When K$_{2}$Mg$_{3}$P$_{4}$Si in C222 is calculated with DFT (r2SCAN), the computed lowest direct bandgap is 2.05 eV. We ran r2SCAN+rVV10 on C$_{18}$H$_{15}$IO$_{2}$S in P2$_{1}$ and found that its sulfur electric field gradient (V$_{zz}$) is 17.3 ×10²¹ V/m², its asymmetry parameter of the electric field gradient at S is 0.76, its magnitude of the S quadrupole coupling constant is 29.0 MHz, its highest ν$_{NQR}$(S) is 15.8 MHz, its iodine electric field gradient (V$_{zz}$) is 107 ×10²¹ V/m² and its asymmetry parameter of the electric field gradient at I is 0.09. We ran DFT (r2SCAN) on the dilute limit of Al doping in bcc Cr (remark: it replaces Cr) and found that its enthalpy of dissolution of the solute from its elemental form is -0.53 eV, its ΔH$_{sol}$ at saturation is -0.06 eV and its solute relaxation volume is 2.1 Å³ per solute atom. When wurtzite AlN in P6$_{3}$mc is calculated with DFT (PBEsol) (remark: without LO-TO splitting), the highest optical phonon frequency at Γ is 712 cm^-1. In the lab, AlN (F-43m) shows a highest zone-centre phonon of 646 cm⁻¹ (film, infrared spectroscopic ellipsometry). When HfTiAuN in Cmcm is calculated with DFT (r2SCAN), the nitrogen 2p occupation number per atom is 4.1 and the normalized first moment of the occupied N 2p projected density of states about E$_{F}$ is -5.50 eV. When tetragonal spinel CoO$_{4}$V$_{2}$ (j: 0.3, double counting: following, bands: pbesol, kelvin: 600) is calculated with PBEsol+DMFT at 600 K with J = 0.3 eV, the smaller of the magnetic-ion shares of the valence and conduction band edge states in DMFT, taken as 0 when no gap exists or a wide band sets it is 0.00 %. We ran DFT (r2SCAN) on KVO2(SeO4)·3H2O in P21 and found that its E above hull is 3 meV/atom, its cohesive energy of the solid is 4.02 eV/atom and its mass per unit volume is 2.68 g cm⁻³. We ran r2SCAN+rVV10 on CoNi$_{2}$Pd in R-3m and found that its computed electronic band gap is 0.00 eV. We ran r2SCAN+U on the (110) surface of MgTi2O4 in I41/a (ending in half a plane of Mg over O, from the bulk band edges) and found that its VBM depth below vacuum is 4.08 eV. We ran DFT (r2SCAN) on N$_{2}$TiZn in Cc and found that its bulk elastic modulus is 171 GPa. When gamma′-Co$_{4}$N (at 4 GPa) is calculated with WC, the net magnetic moment μ is 1.23 μ_B/atom. We ran DFT (r2SCAN) on YIn4 in Imma and found that its unscreened plasma energy of the conduction electrons is 4.34 eV, its lowest unscreened intraband plasma energy over electric-field directions is 4.22 eV, its energy of the lowest-lying plasmon is 11.89 eV, its localised surface plasmon Q factor (−ε$_{1}$/ε$_{2}$) for 633 nm light is 0.67, its solar absorptance of an opaque sample is 25 % and its visible light transmittance of a 10 nm film is 14 %. When As$_{2}$Ba$_{2}$Ir$_{2}$N in P-1 is calculated with DFT (r2SCAN), the R(450 nm) is 35 %, the R(550 nm) is 36 %, the R(633 nm) is 37 % and the R(650 nm) is 38 %. When SrLaPd2As2 in P-3m1 is calculated with DFT (r2SCAN), the bulk elastic modulus is 82 GPa. When HfPdSc$_{2}$ in P4/mmm is calculated with DFT (r2SCAN), the E$_{f}$ is -0.41 eV/atom. When AuNi$_{2}$Sc$_{5}$ in I4/mcm is calculated with DFT (r2SCAN), the ρλ product along the least favorable axis is 30.0 ×10⁻¹⁶ Ω m² and the spin polarization P of the electric current is -3 %.